DFT results

Q: What does revTPSS give for tetragonal MnO4Pb2 [P-421c]?
A: The mean atomic volume is 15.1 Å3/atom.
When MnO4Pb2 (P-421c) is measured, the volume is 14.98 Å³/atom (diffraction).

Q: What does DFT-r2SCAN give for orthorhombic Cu3Pt2Y [Imm2]?
A: The electronic density of states at the Fermi level N(EF) is 0.22 per eV per atom.

Task: estimate the DFT-r2SCAN result for Co2ZrO6 [P-31m].
Answer: bulk modulus B0 238 GPa

Task: estimate the r2SCAN + SOC result for Cu3TaTeS3 [R3m].
Answer: energy separation of the spin-split valence bands 0.00 meV, conduction band spin-splitting energy 22 meV and spin-splitting coefficient α for conduction electrons 0.32 eV Å

Task: estimate the r2SCAN+rVV10 shifted to the HSE06 gap result for monoclinic Ca2Te6Tl3U [C2/m].
Answer: calculated absorption threshold measured from the band-gap energy 0.41 eV, photon energy hν at the 10 per micron onset of direct absorption 1.28 eV, direct contribution to the absorption coefficient at 589 nm 17 per μm and ideal solar cell efficiency η (thickness L = 0.5 μm, direct absorption) 14.2 %

Q: What does DFT-r2SCAN give for Zn dissolved in Cu at 650 K?
A: The grain boundary segregation free energy is -0.135 eV, the most negative segregation energy is -0.183 eV and the solute relaxation volume is 1.905 Å³.

Task: estimate the DFT-r2SCAN result for tetragonal Mg2SrZn [P4/nmm].
Answer: number of electrons in occupied 3d states per Zn atom 10 and centre of gravity of the occupied Zn 3d states with respect to the Fermi energy -7.30 eV

Task: estimate the r2SCAN+rVV10 result for TlCaTeBr [R3m].
Answer: ab-plane hole mass 1.1 m0 and hole effective mass along [001] 0.41 m0

Q: What does SCAN give for CdHg3Te4 [Pmm2]?
A: The calculated energy gap is 0.00 eV.

Task: estimate the MACE-MPA-0 (machine-learned potential) result for orthorhombic N3Ti4 [Cmmm] (-1.5% axial strain in the [010] direction).
Answer: mean atomic volume 10.8 Å3/atom

Task: estimate the DFT-r2SCAN result for tetragonal Ag3PtSn4Sr2 [P-4m2].
Answer: reflectance at 450 nm 43 %, reflectance at 550 nm 49 %, reflectance at 633 nm 62 % and reflectance at 650 nm 64 %

Task: estimate the r2SCAN+rVV10 result for AgMg(110) in contact with Ti2N(111) (anti-rutile type).
Answer: interfacial work of separation 2.19 J/m², work of adhesion (capped at twice the metal surface energy) 2.18 J/m², equilibrium wetting angle θeq 0 deg and interfacial distance 2.20 Å

Q: What does DFT-r2SCAN give for tetragonal Al3Fe4Mo [P4/mmm] (remark: The state that began with all its spins parallel has lost its moments, and lies 65 meV per spin above this order in r2SCAN, which is far less than parallel spins do in the model. So its spins don't follow the model, and none of these values can be relied on)?
A: The TCW is -735 K.

Task: estimate the DFT-r2SCAN result for tetragonal CrGaMo [I4mm].
Answer: plasma energy 2.03 eV, √⟨v_F²⟩ 2.71 ×10⁵ m/s, resistivity–mean free path product (ρλ) 37.8 ×10⁻¹⁶ Ω m², minimum plasma frequency 1.50 eV, ħω_p (max) 2.25 eV and figure of merit ρλ along the optimal transport axis 33.2 ×10⁻¹⁶ Ω m²

Task: estimate the HSE06 + SOC result for p-type carriers in hexagonal Ag2AsBa2P [P-6m2].
Answer: highest power factor normalised by the relaxation time at 300 K with a Seebeck coefficient of magnitude no less than 100 microvolts per K 4.3 ×10¹⁰ W/(m K² s)

Q: What does DFT-r2SCAN give for monoclinic Ga2O9Y4 [P21/c]?
A: The Y rms displacement from equilibrium along a, ⟨u_a²⟩^(1/2), at 298 K is 0.066 Å, the square root of the b-axis mean-square displacement of Y at 298 K is 0.068 Å, the √⟨u_c²⟩ of Y at 298 K is 0.074 Å, the Ga rms displacement from equilibrium along a, ⟨u_a²⟩^(1/2), at 298 K is 0.070 Å, the square root of the b-axis mean-square displacement of Ga at 298 K is 0.066 Å and the √⟨u_c²⟩ of Ga at 298 K is 0.065 Å.